DFT results

crystal	space group	lab value	method	result
bromargyrite (silver bromide)	-	AgBr (phase not stated): smallest direct gap 4.44 eV (4.2 K, exciton peak plus binding energy, optical absorption)	LAK	calculated least direct gap 3.31 eV
Al1 Se8 W4	F-43m	-	HSE06 hybrid DFT	calculated least direct gap 0.98 eV
Y3NCl6	P-1	-	HSE06 hybrid DFT	calculated least direct gap 5.05 eV; calculated band gap with spin-orbit coupling 4.96 eV
Ag2 F8 Ni1 Rh1	P2/m	-	HSE06 hybrid DFT	calculated least direct gap 0.22 eV
Br6 Mn1 Tc1	P-31m	-	HSE06 hybrid DFT	calculated least direct gap 2.28 eV
Al(SeH)Se	Pm	-	r²SCAN+rVV10	calculated least direct gap 3.47 eV
MgMoO4	I41/amd	MgMoO4 (C2/m): band gap 4.97 eV (single crystal, optical absorption edge)	r2SCAN meta-GGA	calculated least direct gap 4.12 eV
P1 S1 Y1	Pnma	-	HSE06 hybrid DFT	calculated least direct gap 0.85 eV; calculated band gap with spin-orbit coupling 0.32 eV; calculated least direct gap with spin-orbit coupling 0.85 eV
Cl2 F2 U1	C2/m	-	HSE06 hybrid DFT	calculated least direct gap 3.54 eV
Al1 Bi1 O6 Te1	P-31c	-	HSEsol	calculated least direct gap 4.10 eV; calculated band gap with spin-orbit coupling 3.33 eV; density 6.98 g/cm³; energy above competing phases -10 meV/atom
O12 W1 Y6	R-3	-	r2SCAN meta-GGA	calculated least direct gap 3.56 eV
CdI2Cl3	P-1	-	HSE06 hybrid DFT	calculated least direct gap 1.75 eV; calculated band gap with spin-orbit coupling 1.63 eV